Q: What does EAM (force field) give for Ti3Mo2Al (P4/mmm) (remark: doubtful: it relaxed to a cell whose proportions differ from the given one's by over 8%)?
A: The elastic constant C44 is 77.46 GPa, the Poisson's ratio (Hill average) is 0.318, the longitudinal speed of sound in a polycrystal is 5.811 km/s, the transverse speed of sound in a polycrystal is 3.001 km/s and the elastic Debye temperature is 390.0 K.

Q: What does PET-OMat-S (machine-learned potential) give for MgZrBi (P4/nmm)?
A: The elastic constant C44 is 12.66 GPa, the Poisson's ratio (Hill average) is 0.367, the longitudinal speed of sound in a polycrystal is 3.580 km/s, the transverse speed of sound in a polycrystal is 1.643 km/s and the elastic Debye temperature is 188.3 K.

Q: What does SevenNet-l3i5 (machine-learned potential) give for Ag5In (R32)?
A: The elastic constant C44 is 12.46 GPa, the Poisson's ratio (Hill average) is 0.424, the longitudinal speed of sound in a polycrystal is 3.223 km/s, the transverse speed of sound in a polycrystal is 1.170 km/s and the elastic Debye temperature is 149.0 K.

Task: estimate the vdW-DF3-opt2 result for bcc Li (remark: from a calculation that gave no moduli).
Answer: elastic constant C44 11.1 GPa and elastic constant C66 11.1 GPa
When Li (Im-3m) is measured, the C44 is 8.8 GPa (bcc, 298 K).

Q: What does PET-OMat-S (machine-learned potential) give for HgAl4Sb4S (R3m)?
A: The elastic constant C44 is 22.20 GPa, the Poisson's ratio (Hill average) is 0.277, the longitudinal speed of sound in a polycrystal is 4.165 km/s, the transverse speed of sound in a polycrystal is 2.312 km/s and the elastic Debye temperature is 247.8 K.

Task: estimate the SevenNet-l3i5 (machine-learned potential) result for SnRhF6 (R-3).
Answer: elastic constant C44 40.06 GPa, Poisson's ratio (Hill average) 0.255, longitudinal speed of sound in a polycrystal 3.732 km/s, transverse speed of sound in a polycrystal 2.139 km/s and elastic Debye temperature 292.7 K

Task: estimate the HSE06 hybrid DFT result for Cs2AgF5 (P4/mmm).
Answer: elastic constant C44 5.00 GPa, Poisson's ratio (Hill average) 0.301, longitudinal speed of sound in a polycrystal 2.515 km/s, transverse speed of sound in a polycrystal 1.341 km/s and elastic Debye temperature 156.0 K

Task: estimate the PET-MAD-S 1.6 (machine-learned potential) result for TiCuAl3 (P3m1).
Answer: elastic constant C44 61.70 GPa, Poisson's ratio (Hill average) 0.258, longitudinal speed of sound in a polycrystal 6.861 km/s, transverse speed of sound in a polycrystal 3.921 km/s and elastic Debye temperature 511.8 K

Q: What does PET-MAD-S 1.6 (machine-learned potential) give for In2GeS (R-3m)?
A: The elastic constant C44 is 23.26 GPa, the Poisson's ratio (Hill average) is 0.342, the longitudinal speed of sound in a polycrystal is 3.787 km/s, the transverse speed of sound in a polycrystal is 1.857 km/s and the elastic Debye temperature is 220.0 K.

Task: estimate the MACE-MPA-0 (machine-learned potential) result for VTa3C3Si (R3m).
Answer: elastic constant C44 14.45 GPa, Poisson's ratio (Hill average) 0.421, longitudinal speed of sound in a polycrystal 4.747 km/s, transverse speed of sound in a polycrystal 1.753 km/s and elastic Debye temperature 258.4 K

Q: What does PET-MAD-S 1.6 (machine-learned potential) give for BaAg2Zn2 (I4/mmm)?
A: The elastic constant C44 is 21.32 GPa, the Poisson's ratio (Hill average) is 0.332, the longitudinal speed of sound in a polycrystal is 3.102 km/s, the transverse speed of sound in a polycrystal is 1.556 km/s and the elastic Debye temperature is 182.7 K.

Q: What does DFT (PBEsol) give for CdCrSi4O10 (P4/ncc)?
A: The elastic constant C44 is 17.43 GPa, the largest spin moment on one atom is 3.112 μB, the Poisson's ratio (Hill average) is 0.388, the longitudinal speed of sound in a polycrystal is 6.561 km/s, the transverse speed of sound in a polycrystal is 2.806 km/s and the elastic Debye temperature is 404.5 K.

Q: What does MACE-MPA-0 (machine-learned potential) give for RuPt3Al4 (P4/mmm)?
A: The elastic constant C44 is 78.60 GPa, the Poisson's ratio (Hill average) is 0.354, the longitudinal speed of sound in a polycrystal is 5.149 km/s, the transverse speed of sound in a polycrystal is 2.446 km/s and the elastic Debye temperature is 338.2 K.

Q: What does PET-MAD-S 1.6 (machine-learned potential) give for KTlSi (P-6m2)?
A: The elastic constant C44 is 10.77 GPa, the Poisson's ratio (Hill average) is 0.213, the longitudinal speed of sound in a polycrystal is 3.213 km/s, the transverse speed of sound in a polycrystal is 1.940 km/s and the elastic Debye temperature is 201.2 K.

Task: estimate the MACE-MPA-0 (machine-learned potential) result for CoNiAl6 (P-6m2).
Answer: elastic constant C44 47.18 GPa and Poisson's ratio (Hill average) 0.373

Q: What does MACE-MPA-0 (machine-learned potential) give for MgAlInSiO6 (R3)?
A: The elastic constant C44 is 79.53 GPa, the Poisson's ratio (Hill average) is 0.269, the longitudinal speed of sound in a polycrystal is 7.899 km/s, the transverse speed of sound in a polycrystal is 4.438 km/s and the elastic Debye temperature is 684.3 K.

Task: estimate the SevenNet-l3i5 (machine-learned potential) result for Ti4Cu (I4/mmm).
Answer: elastic constant C44 36.15 GPa, Poisson's ratio (Hill average) 0.418, longitudinal speed of sound in a polycrystal 5.231 km/s, transverse speed of sound in a polycrystal 1.960 km/s and elastic Debye temperature 261.3 K

Task: estimate the SevenNet-0 (machine-learned potential) result for Nb4CuIn (I422).
Answer: elastic constant C44 41.86 GPa, Poisson's ratio (Hill average) 0.411, longitudinal speed of sound in a polycrystal 4.963 km/s, transverse speed of sound in a polycrystal 1.924 km/s and elastic Debye temperature 249.1 K

Task: estimate the PET-MAD-S 1.6 (machine-learned potential) result for ordered Zr0.5Ti1.5Ge (I4mm).
Answer: elastic constant C44 63.69 GPa and Poisson's ratio (Hill average) 0.281

Task: estimate the PET-OMAD-S (machine-learned potential) result for TiTa4W5 (P4/mmm).
Answer: elastic constant C44 49.03 GPa, Poisson's ratio (Hill average) 0.394, longitudinal speed of sound in a polycrystal 4.089 km/s, transverse speed of sound in a polycrystal 1.708 km/s and elastic Debye temperature 226.7 K

Q: What does MACE-MPA-0+D3(BJ) (machine-learned potential) give for rhombohedral LaAlO3 (R-3c)?
A: The elastic constant C44 is 108.7 GPa, the Poisson's ratio (Hill average) is 0.270, the longitudinal speed of sound in a polycrystal is 7.204 km/s, the transverse speed of sound in a polycrystal is 4.045 km/s and the elastic Debye temperature is 603.6 K.
Measurements on LaAlO3 (R-3c) find a C44 of 121 GPa (Brillouin scattering and ultrasound).

Task: estimate the PET-OMat-S+D3(BJ) (machine-learned potential) result for Mg2HgZn2Se5 (R3m).
Answer: elastic constant C44 13.82 GPa, Poisson's ratio (Hill average) 0.355, longitudinal speed of sound in a polycrystal 3.856 km/s, transverse speed of sound in a polycrystal 1.829 km/s and elastic Debye temperature 208.8 K

Task: estimate the PET-OMat-S (machine-learned potential) result for Sr2AuP (R3m) (same cell size and shape as Ba2AuP).
Answer: elastic constant C44 1.93 GPa and Poisson's ratio (Hill average) 0.304

Q: What does MACE-MPA-0 (machine-learned potential) give for Pd2Cd3 (P-3m1)?
A: The elastic constant C44 is 19.69 GPa, the Poisson's ratio (Hill average) is 0.360, the longitudinal speed of sound in a polycrystal is 3.344 km/s, the transverse speed of sound in a polycrystal is 1.563 km/s and the elastic Debye temperature is 191.0 K.

Q: What does SevenNet-l3i5 (machine-learned potential) give for CsKTeF6 (P312)?
A: The elastic constant C44 is 7.36 GPa, the Poisson's ratio (Hill average) is 0.341, the longitudinal speed of sound in a polycrystal is 3.007 km/s, the transverse speed of sound in a polycrystal is 1.476 km/s and the elastic Debye temperature is 170.2 K.

Task: estimate the DFT (PBEsol) result for RbK4AgO2Te (P4/mmm).
Answer: elastic constant C44 6.99 GPa, highest zone-centre vibration of the computed cell 537.1 cm⁻¹, energy of mixing from Rb5AgO2Te and K5AgO2Te in the P4/mmm structure 0.060 meV/atom, Poisson's ratio (Hill average) 0.298, longitudinal speed of sound in a polycrystal 3.507 km/s and transverse speed of sound in a polycrystal 1.882 km/s

Task: estimate the MACE-MPA-0 (machine-learned potential) result for LiYAg2P2 (P-3m1).
Answer: elastic constant C44 35.77 GPa, Poisson's ratio (Hill average) 0.316, longitudinal speed of sound in a polycrystal 4.834 km/s, transverse speed of sound in a polycrystal 2.509 km/s and elastic Debye temperature 320.5 K

Task: estimate the GFN1-xTB (tight binding) result for InGa4P3As2 (R3m).
Answer: elastic constant C44 27.62 GPa, Poisson's ratio (Hill average) 0.290, Vickers hardness (empirical estimate) 4.867 GPa, longitudinal speed of sound in a polycrystal 4.914 km/s, transverse speed of sound in a polycrystal 2.672 km/s and elastic Debye temperature 310.2 K

Q: What does MACE-MPA-0 (machine-learned potential) give for Ca2Ag4Zn3Ga (P-4m2)?
A: The elastic constant C44 is 17.46 GPa and the Poisson's ratio (Hill average) is 0.404.

Task: estimate the HSE06 hybrid DFT result for Co5Al3 (Im-3m).
Answer: elastic constant C44 131.8 GPa, largest spin moment on one atom 2.290 μB, Poisson's ratio (Hill average) 0.104, longitudinal speed of sound in a polycrystal 5.322 km/s, transverse speed of sound in a polycrystal 3.537 km/s and elastic Debye temperature 503.9 K

Task: estimate the PET-OMat-S (machine-learned potential) result for CoCu (R3m).
Answer: elastic constant C44 56.54 GPa and Poisson's ratio (Hill average) 0.316

Q: What does MACE-MPA-0 (machine-learned potential) give for CaFePtSi2 (I-4m2)?
A: The elastic constant C44 is 67.71 GPa, the Poisson's ratio (Hill average) is 0.257, the longitudinal speed of sound in a polycrystal is 5.441 km/s, the transverse speed of sound in a polycrystal is 3.111 km/s and the elastic Debye temperature is 404.4 K.